First-principles data

1. Ti₄Ta₂C₃S₃ (space group C2/c, monoclinic): r²SCAN DOS(E_F) 0.37 per eV per atom
2. scandium boride ScB₄ (space group P4/mbm, tetragonal): r²SCAN D_calc 3.12 g cm⁻³, energy relative to competing phases 24 meV per atom, cohesive energy 6.29 eV per atom, DOS at E_F 0.11 per eV per atom
3. CsScInTe3 (space group P21/m): r²SCAN+rVV10 Cs 5p orbital occupancy per atom 6.0, centre of gravity of the occupied Cs 5p states with respect to the Fermi energy -8.90 eV, Sc 3d orbital occupancy per atom 1.7, centre of gravity of the occupied Sc 3d states with respect to the Fermi energy -1.98 eV, In 5s orbital occupancy per atom 1.2, centre of gravity of the occupied In 5s states with respect to the Fermi energy -4.99 eV
4. PbB₅O₇F₃ (space group Cmc2₁, orthorhombic): r²SCAN mean atomic volume 11.1 Å³ per atom [observed: volume = 11.08 Å³/atom (296 K, diffraction)]
5. YPtGeSi (space group Cmcm, orthorhombic): r²SCAN Im ε_inter at ħω = 3 eV 13, Im ε_inter at ħω = 5 eV 8.2
6. K2AgAu (space group Pmma): r²SCAN+rVV10 D_calc 4.88 g cm⁻³, energy relative to competing phases 77 meV per atom, cohesive energy 2.28 eV per atom, DOS at E_F 0.19 per eV per atom
7. magnesium bismuth iodide Mg₂BiI (space group P3m1, trigonal): r²SCAN+rVV10 D_calc 5.02 g cm⁻³, cohesive energy 2.47 eV per atom
8. KSc(CO₃)₂ (space group R3̄, rhombohedral): r²SCAN magnitude of C_Q(O) 7.67 MHz, highest nuclear quadrupole resonance frequency of oxygen 2.04 MHz
9. lanthanum magnesium vanadium oxide La₂MgVO₆ (space group P2₁/c, monoclinic): r²SCAN+U K/μ 1.85, longitudinal sound velocity 6.58 km s⁻¹, transverse sound velocity 3.69 km s⁻¹, average sound velocity 4.11 km s⁻¹, Debye temperature T_D 534 K, minimum lattice thermal conductivity κ_min 1.5 W/(m·K)
10. Al₂PAs (space group P2₁/m, monoclinic): r²SCAN heat of formation -0.36 eV per atom
11. SrYAgSe₂S (space group Cmcm, orthorhombic), holes in the valence band: r²SCAN + spin-orbit coupling S (600 K, doping 1e+18 cm⁻³) 604 μV/K, S (600 K, doping 1e+19 cm⁻³) 407 μV/K, S (600 K, doping 1e+20 cm⁻³) 225 μV/K, S (600 K, doping 1e+21 cm⁻³) 97 μV/K
12. Ti-Co compound Ti₃Co₅ (space group Cmmm, orthorhombic): MACE-MPA-0 (machine-learned potential) mean atomic volume 12.3 Å³ per atom
13. platinum vanadium oxide Pt₂VO₆ (space group I4/m, tetragonal), temperature: 300, grain: 50: Boltzmann equation in r²SCAN+U mean phonon Γ/ω at room temperature (r2SCAN+U BTE) 0.47 %, coherence fraction κ_C/κ_L at room temperature (r2SCAN+U, BTE) 0.65 %
14. magnesium zirconium nitride MgZrN₂ (space group I4₁/amd, tetragonal), ε_biax = -3% in the (001) plane: revM11 calculated E_gap 6.89 eV
15. LaPdCd (space group P31m), Li substituting for Pd (next to 3 Cd and 6 La), 1 in 9: PET-OMAD-S (machine-learned potential) substitutional energy 1.74 eV
16. Ba-Sr-Ca compound BaSr₂Ca₂ (space group P4/mbm, tetragonal): r²SCAN μ_Sr 0.04 μB, μ_Ca 0.05 μB
17. zinc gallium aluminum selenide Zn₃GaAlSe₆ (space group R3, rhombohedral), substitutional magnesium on the gallium site, at the allowed chemical potentials that minimize its formation energy: r²SCAN with HSE06 band edges (remark: further charges may be stable) ΔH_f (E_F = E_VBM + E_g/2) 0.02 eV
18. Gd4Zr3O12 (space group P1): r²SCAN and HSE06 (remark: signs depend on the cell's orientation) piezoelectric constant e31 0.03 C/m2, piezoelectric constant e32 -0.41 C/m2, piezoelectric constant e33 -0.54 C/m2, piezoelectric constant e34 0.23 C/m2, piezoelectric constant e35 0.02 C/m2, piezoelectric constant e36 0.00 C/m2
19. Ca-Sc-Pt-Ga compound CaScPt₂Ga₂ (space group P3̄m1, trigonal): r²SCAN Re ε_r at 633 nm wavelength -2.2, imaginary part of the dielectric function at 633 nm 10
20. rubidium chromium oxide Rb₂CrO₃ (space group P2₁/m, monoclinic): r²SCAN+U mean atomic volume 19.2 Å³ per atom
21. LiPd5Cu2 (space group I4/mmm): r²SCAN bulk modulus 155 GPa
22. BaSbF₇ (space group P1̄, triclinic), calculated at 300 K: r²SCAN frequency below which phonons contribute 50% of κ_L 39 cm-1, frequency below which phonons contribute 90% of κ_L 244 cm-1
23. U-Pt-Sn compound U₃Pt₃Sn₄ (space group I4̄3d, cubic): r²SCAN calculated E_gap 0.00 eV
24. CuAs₂O₆ (space group C2/m, monoclinic): r²SCAN+U heat of formation -1.27 eV per atom